DFT results

copper metasilicate [Pmma], substitutional vanadium impurity at the Si site, substituted fraction x = 1/8 / rVV10 (remark: not the ground state) / cell spin magnetic moment: 7 μ_B / maximum local spin moment: 0.650 μ_B
Nb$_2$Pd [Fmmm], under biaxial strain of -0.5% in the (100) plane / HSE12s / lowest optical-branch frequency at the BZ center (negative for an imaginary mode): 86.03 cm⁻¹
Ca$_2$ScMgO [P4/mmm] / r2SCAN / electric field gradient V$_{zz}$ at Ca: -1.15 ×10²¹ V/m² / asymmetry parameter of the electric field gradient at Ca: 0.95 / magnitude of the Ca quadrupole coupling constant: 1.13 MHz / highest nuclear quadrupole resonance frequency of calcium: 0.219 MHz / electric field gradient V$_{zz}$ at Sc: -8.70 ×10²¹ V/m² / asymmetry parameter of the electric field gradient at Sc: 0.00
barium calcium tungstate [I4/m] / RS-DDH / computed band gap: 4.8 eV; vs observed: band gap = 3.6 eV (powder, diffuse reflectance)
normal spinel magnesium orthotitanate / r2SCAN / energy above the ground-state hull: 0.0 meV atom⁻¹ / energy of cohesion: 5.95 eV atom⁻¹ / calculated density: 3.62 g/cm^3; vs observed: density = 3.52 g/cm³ (293 K)
Ba$_2$OTe(001) on top of Rb$_2$SnCl$_6$(111), coincidence cell 2 / r2SCAN+rVV10 / work of separation W$_{sep}$: 0.248 J/m2 / shortest nearest-neighbor distance across the interface: 3.42 Å / dipole potential step across the interface: -0.0512 eV
C$_{28}$H$_{18}$N$_2$O$_2$ [P2$_1$/c], under 3 GPa / MN15 / computed min. direct gap: 2.257 eV; vs observed: C28H18N2O2 (P21/c): optical gap = 1.7 eV (film, UV-vis absorption edge)
Fr$_2$RbBiH$_3$F$_3$ [Fmm2] / PBEsol (remark: doubtful: the cell and its end members may not have kept one structure) / mixing energy relative to Fr$_2$RbBiF$_6$ and Fr$_2$RbBiH$_6$ in the Fm$\bar{3}$m structure: 10.50 meV atom⁻¹